First-principles data

compound & space group & case & experiment & functional & remark & result \\
\hline
AgAlHg2Te4 & I-42m & mobile holes (h⁺) & - & HSE06 + spin-orbit coupling & - & maximum power factor divided by relaxation time at 300 K 6.0 ×10¹⁰ W/(m K² s); maximum power factor divided by relaxation time at 600 K 17 ×10¹⁰ W/(m K² s); maximum power factor divided by relaxation time at 900 K 31 ×10¹⁰ W/(m K² s) \\
BaLiSb & P63/mmc & - & - & r2SCAN+rVV10 & - & barium 5p occupation number per atom 6.0; normalized first moment of the occupied Ba 5p projected density of states about the VBM -13.41 eV; antimony 5s occupation number per atom 1.7; normalized first moment of the occupied Sb 5s projected density of states about the VBM -8.07 eV; antimony 5p occupation number per atom 4.9; normalized first moment of the occupied Sb 5p projected density of states about the VBM -1.23 eV \\
lithium aluminum disulfide & R3m & - & - & DFT (r2SCAN) & - & V/N 17.2 Å3/atom \\
C2NbSc3Sn2 & P3m1 & - & - & DFT (r2SCAN) & - & scandium 3d occupation number per atom 1.8; mean energy of the filled scandium 3d states measured from the Fermi level -2.40 eV; niobium 4d occupation number per atom 4.0; mean energy of the filled niobium 4d states measured from the Fermi level -3.08 eV; tin 5s occupation number per atom 1.5; mean energy of the filled tin 5s states measured from the Fermi level -7.40 eV \\
BiCoSe & P213 & - & - & DFT (r2SCAN) & - & bismuth 6s occupation number per atom 1.8; normalized first moment of the occupied Bi 6s projected density of states about the VBM -10.76 eV; bismuth 6p occupation number per atom 3.0; normalized first moment of the occupied Bi 6p projected density of states about the VBM -3.04 eV; cobalt 3d occupation number per atom 7.9; normalized first moment of the occupied Co 3d projected density of states about the VBM -1.27 eV \\
CaP2 & P21/c & - & - & DFT (r2SCAN) & - & hull distance 45 meV per atom; E_coh 3.86 eV/atom; mass density 2.56 g/cm^3 \\
Mn11Si5 & Pm-3m & As-on-Si substitution (AsSi) (site 1 of 3), 1 of 10 replaced & - & PET-OMat-S (machine-learned potential) & - & substitution energy E_sub 1.09 eV \\
Co4Rh5Pt & Amm2 & double counting: fixed, bands: r2scan, kelvin: 600 & - & r2SCAN+DMFT at 600 K with a fixed double counting & - & share of the density of states projected onto magnetic ions at the poorer gap edge in dynamical mean-field theory (0 if there is no gap or a wide band sets it) 0.00 % \\
CuF7Os & Imma & - & - & DFT (r2SCAN) & - & hull distance 6 meV per atom; E_coh 3.95 eV/atom; mass density 4.73 g/cm^3; formation energy per atom including spin-orbit coupling -1.934 eV/atom \\
Bi2Sn2Te5 & P-3m1 & conduction-band electrons & - & r2SCAN + spin-orbit coupling & The undoped crystal's own electrons and holes change the coefficient by 10 μV/K or more up to 10¹⁹ per cm³ at 300 K, up to 10²⁰ at 600 K and up to 10²⁰ at 900 K, and the second set's often at heavier doping and lower temperature too. Those values, of which some even have their sign reversed, hang on the overlap, and on giving electrons and holes the same relaxation time. r2SCAN can close a real gap. HSE06 gives these bands no gap & 900 K Seebeck coefficient when doped to 1e+18 carriers per cubic centimeter 95 uV/K; 900 K Seebeck coefficient when doped to 1e+19 carriers per cubic centimeter 89 uV/K; 900 K Seebeck coefficient when doped to 1e+20 carriers per cubic centimeter 21 uV/K; 900 K Seebeck coefficient when doped to 1e+21 carriers per cubic centimeter -102 uV/K \\
C16H14BaO8 & C2/c & - & - & r2SCAN+rVV10 shifted to the HSE06 gap & - & refractive index in the long-wavelength limit 1.73; ε_∞ 2.98; index of refraction at 589 nm 1.77; birefringence in the long-wavelength limit 0.340; Δn(589 nm) 0.383; Abbe's number 21 \\
CaMgPt & Pnma & - & - & DFT (r2SCAN) & - & theoretical bandgap energy 0.00 eV \\
SrGa2I8 & C2/m & - & - & r2SCAN + spin-orbit coupling & - & spin-orbit-induced spin splitting in the valence band 0.00 meV; k-linear spin-splitting coefficient of the valence band 0.00 eV Å; conduction-electron spin splitting 0.00 meV; spin-splitting strength α in the conduction band 0.00 eV Å \\
As2SeSn2 & R-3m & - & - & rev-vdW-DF2 & - & density of states within about 0.2 eV of the Fermi energy 0.525 states/eV per atom \\
Y3Au2Sn4 & C2/m & - & - & DFT (r2SCAN) & - & ρλ product along the least favorable axis 32.2 ×10⁻¹⁶ Ω m² \\
La2SnN & R-3m & - & - & DFT (r2SCAN) & - & ΔE_f -1.10 eV/atom \\
alpha-manganese(II) molybdate & C2/m & - & volume 14.23 Å³/atom (diffraction) & DFT (PBE) & - & V/N 14.4 Å3/atom \\
Ge2SiSn2 & R3m & (0001) plane strained biaxially by +2.4%, remaining dimensions unchanged & - & DFT (PBEsol) & - & density of states within about 0.2 eV of the Fermi energy 0.098 states/eV per atom; total energy per atom referenced to zero strain 11.44 meV per atom; mean biaxial stress (tension positive) 2.835 GPa \\
CN3Nb2Zr2 & Cmmm & - & - & DFT (PBEsol) & - & ΔE_f -1.35 eV/atom \\
Br4FeLi2 & Cmmm & - & - & r2SCAN+U and HSE06 & - & ε(0) 10.1 \\
Ag5SbZn & P4/mmm & - & - & DFT (r2SCAN) & - & g(E_F) 0.36 per eV per atom \\
Ga8Mg2Pt & P4/mmm & - & - & DFT (r2SCAN) & - & g(E_F) 0.34 per eV per atom \\
Y3Zn & P4/mmm & neutral Zn interstitial, 32-atom cell, Y-rich & - & MACE-MPA-0 (machine-learned potential) & - & defect formation enthalpy ΔH_f 1.04 eV \\
GaMg3Pd2Y3 & P-62m & - & - & DFT (r2SCAN) & - & absorption cross section per unit volume of a small sphere in water from 400 to 700 nm 20 μm²/μm³; absorption cross section per unit volume of a small sphere in water from 700 to 1350 nm 5.6 μm²/μm³ \\
MnAuO3 & P21/m & at 300 K & - & r2SCAN+U & - & intragranular κ_lat along the a axis (grain size 100 nm) 7.7 W/(m·K); κ_L ∥ b (within one 100 nm grain) 21 W/(m·K); κ_L ∥ c (within one 100 nm grain) 9.8 W/(m·K) \\
Ag3ClF5 & C2/m & - & - & hybrid DFT (HSE06) & - & theoretical minimum direct energy gap 1.12 eV \\
CaMg3(CO3)4 & R32 & holes & - & r2SCAN + spin-orbit coupling & The holes are so heavy that they may hop rather than move in bands, which the calculation assumes & 600 K Seebeck coefficient when doped to 1e+18 carriers per cubic centimeter 798 uV/K; 600 K Seebeck coefficient when doped to 1e+19 carriers per cubic centimeter 600 uV/K; 600 K Seebeck coefficient when doped to 1e+20 carriers per cubic centimeter 401 uV/K; 600 K Seebeck coefficient when doped to 1e+21 carriers per cubic centimeter 196 uV/K \\
Au2Ti & Cmcm & - & - & PBEsol+DMFT & - & largest lasting magnetic moment of any d shell in the paramagnetic regime 0.473 Bohr magnetons; largest instantaneous d-electron local moment 1.703 Bohr magnetons; quasiparticle mass enhancement 1.376 \\
AlGeTe3 & P-31m & sheet, 2 layers & - & HSE06+D3 & - & mean nearest-neighbour (NN) spacing 2.586 Å; distance between the outermost atomic planes 10.85 Å; mean layer spacing 7.326 Å \\
CoB(210) (Pnma) contact to BiI3(01-12) (R-3) & - & - & - & r2SCAN+rVV10 with HSE06 band edges & this method failed a lab check: a barrier's change between two metals on one substrate & hole Schottky barrier 1.56 eV \\
amorphous Si33Ge32Se35 & - & - & - & r2SCAN with HSE06's shift & a learned potential made the glass & index of refraction at 1550 nm 3.446 \\
Mo4NbTa5 & P4/mmm & - & - & DFT (r2SCAN) & - & shear modulus of elasticity 63.1 GPa; elastic modulus (E) 173 GPa; transverse contraction ratio 0.37; mass density 13.6 g/cm^3; bulk modulus 225 GPa; elastic anisotropy (universal index) 0.49 \\